Calculated properties

* orthorhombic Li1 Mn1 O4 V1 (Cmcm): r2SCAN meta-GGA spin polarisation of a current along its best direction 0.0 %, largest altermagnetic splitting 0.00 eV, mean altermagnetic splitting 0.000 eV, lead of the best altermagnetic order over the best other -5.6 meV per magnetic atom
* Ti2TaC3 (P-3m1): DFT (PBEsol) density of states within about 0.2 eV of the Fermi level 0.256 states/eV per atom, Drude plasma energy (mean over directions) 5.224 eV, Drude plasma energy (in the basal plane) 5.127 eV, Drude plasma energy (along c) 5.413 eV, resistivity times mean free path, ρλ (mean over directions) 12.02 10⁻¹⁶ Ω m², resistivity times mean free path, ρλ (in the basal plane) 12.50 10⁻¹⁶ Ω m²
* rock-salt SrO(0 0 1) (Fm-3m), film thickness 13.0 Å: DFT (PBE) surface ionization energy 3.60 eV
* Ag2BiSbS4 (Imma): r2SCAN+D4 net magnetic moment 0.00 μB per atom
* rhombohedral Bi1 I6 Y1 (R3), atomically thin sheet, 2-layer: PBE+D3(BJ) cleavage energy 0.21 J/m²
* Ir2GaGe3 (P-4m2): r2SCAN meta-GGA volume 17.2 Å³ per atom
* cubic Ge6 Lu4 Rh7 (Im-3m): r2SCAN meta-GGA density 10.95 g/cm³, energy above competing phases -75 meV/atom, cohesive energy 5.63 eV/atom, states at Fermi level 0.44 per eV per atom
* tetragonal Fe1 Mn1 Te2 (P-4m2), atomically thin sheet, 1L: DFT-LDA cleavage energy 0.36 J/m²
* tetragonal Mg2 P4 Si1 Sn1 (I-42m): r2SCANh calculated least direct gap 1.46 eV, density 2.93 g/cm³, energy above competing phases 43 meV/atom
* Heusler TiPd2Al (Fm-3m): DFT (PBEsol) (remark: doubtful: differences from other cells or methods may come from unequal k-meshes, smearings or other settings) lowest optical phonon at the zone centre (negative if imaginary) 68.69 cm⁻¹
* trigonal As1 I1 Se1 (P3m1): r2SCAN+rVV10 formation energy -0.15 eV per atom
* Ga3Pt (Pm-3n), on the lattice of Ti3Pt: DFT-LDA density of states within about 0.2 eV of the Fermi level 0.380 states/eV per atom
* cassiterite (SnO2), ε_biax = +3% in the (001) plane: DFT (PBEsol) strain normal to the (001) plane -1.882 %
* rhombohedral Cs1 Rh1 S2 (R-3m): r2SCAN, of the electrons alone, at long wavelengths refractive index 3.030, birefringence 0.907
* BiSbTe2Se (R3m), sheet, 1 layer: LDA (VWN) (remark: doubtful: it includes the strain energy of another functional's geometry) cleavage energy 0.33 J/m²
* trigonal Ta2 Te6 W1 (P3m1): rev-vdW-DF2 net magnetic moment 0.00 μB per atom
* rhombohedral I6 Na2 Te1 (R-3): G₀W₀@r2SCAN (with r2SCAN's spin-orbit coupling added) calculated least direct gap by G0W0 with spin-orbit coupling 2.91 eV, calculated excess of the least direct gap over the band gap by G0W0 with spin-orbit coupling 0.14 eV
* BaPb3Se4 (Pm-3m): DFT (PBEsol) bulk modulus 49 GPa
* trigonal N3 Sc1 Sm2 (P-3m1): DFT (PBE) formation energy -1.51 eV per atom
* elpasolite Rb2NaYF6 (Fm-3m): r2SCAN meta-GGA volume 17.2 Å³ per atom [experimental value: volume 17.59 Å³/atom (diffraction)]
* tetragonal Be2 S4 Si1 (I-4): r2SCAN meta-GGA volume 16.9 Å³ per atom
* monoclinic K1 O5 Sc1 V3 (Pm): r2SCAN+U density 4.59 g/cm³, energy above competing phases 31 meV/atom
* monoclinic As2 O7 Zn2 (C2/m), ε_biax = +2.4% in the (010) plane: PBE+D3(BJ) mean electron effective mass 0.26 electron masses
* orthorhombic K1 Se4 Th1 (Cmmm): r2SCAN+rVV10 net magnetic moment 0.00 μB per atom